CaFe2O4 [Pnma]
functional: hybrid HSE06, Reuss's bound at 300 K
KR (300 K, HSE06): 171.1 GPa
experimental value: bulk modulus = 181 GPa (synchrotron powder diffraction in a diamond anvil cell)